Crystal, Space group, System, Theory, Remark, Result, experiment
La5BiS4, I4/mmm, -, r2SCAN+rVV10, -, field gradient Vzz (Bi) 11.5 ×10²¹ V/m²; field gradient's asymmetry (Bi) 0.00; quadrupole coupling size (Bi) 117 MHz; highest NQR line (Bi) 19.5 MHz, -
BaSr3Sn2, "Pmc2_1, #26", absolute temperature 600 K, r²SCAN, -, frequency below which heat is carried in 100 nm grains (50%) 33 cm-1; frequency below which heat is carried in 100 nm grains (90%) 86 cm-1, -
Ba2Si5N8, "Pmn2_1, #31", "Ba monovacancy, Wyck. 2a, frac. coords. 0 0.12 0", r2SCAN with HSE06 band edges, further charges may be stable, transition level above valence band (+2/-1) 0.35 eV; transition level below conduction band (+2/-1) 3.78 eV; transition level above valence band (-1/-2) 1.20 eV; transition level below conduction band (-1/-2) 2.93 eV, -
CsK2InBr4, I4/mmm, at 2 GPa, r²SCAN, -, volume 36.0 Å³ per atom, -
SmRh3C, "Pm-3m, #221", -, r²SCAN, -, plasma frequency 2.47 eV; rms Fermi velocity 5.35 ×10⁵ m/s; resistivity times mean free path 50.4 ×10⁻¹⁶ Ω m², -
Nb6MnRu5, Immm, -, r²SCAN, -, states at the Fermi level per eV per atom of its element (Nb 4d) 0.91; states at the Fermi level per eV per atom of its element (Mn 3d) 0.56; states at the Fermi level per eV per atom of its element (Ru 4d) 0.55, -
ScInCrF6, "C2, #5", -, r2SCAN + spin-orbit coupling, -, "orbital moments (spins along [1 0 −0.93], Cr) -0.035 μB", -
Zr5Ge2Bi2, "Cmce, #64", -, r²SCAN, -, permittivity at 633 nm (ε1) 4.2; permittivity at 633 nm (ε2) 15, -
CaPuO4, "R-3m, #166", "(11-20) surface plane, 3.8 Å thick film", r²SCAN, -, largest spin moment on one atom 2.414 μB, -
Li2MnP2O7, P21/c, -, r2SCAN+U, -, elastic constant (C46) 0.8 GPa, -
V12IrAl3, "Pmmm, #47", -, r²SCAN, "With all its spins parallel, the crystal lies 1.9 meV per spin above this order in r2SCAN, which is far less than in the model. So its spins don't follow the model, and none of these values can be relied on", Curie Weiss temperature -23 K, -
"BeS(110)/Bi2O2Se(101) heterostructure, fit 2", -, -, r2SCAN+rVV10 with HSE06 band edges, -, valence offset (film less substrate) -1.11 eV; conduction offset (film less substrate) 2.02 eV, -
argutite (germanium dioxide), -, -, HSE06 with spin-orbit coupling, -, calculated band gap 3.74 eV, "band gap = 4.68 eV (rutile, 10 K, optical absorption)"
In5PAs3Sb, C2, "Ge substituting for As (site 2 of 3), 1 in 9", r²SCAN, -, lattice constant a 6.146 Å; lattice constant b 30.95 Å; lattice constant c 4.337 Å; mean distance from the doped site to its 4 nearest neighbours 2.603 Å; change in volume per atom 0.099 %, -
La2Rh6GeB, Pmmn, -, r²SCAN, -, resistivity times mean free path along worst axis 30.2 ×10⁻¹⁶ Ω m², -
BaVF7, "P2_1/m, #11", -, r²SCAN, -, rms displacement along one axis at 298 K (Ba) 0.104 Å; rms displacement along one axis at 298 K (V) 0.094 Å; rms displacement along one axis at 298 K (F) 0.153 Å, -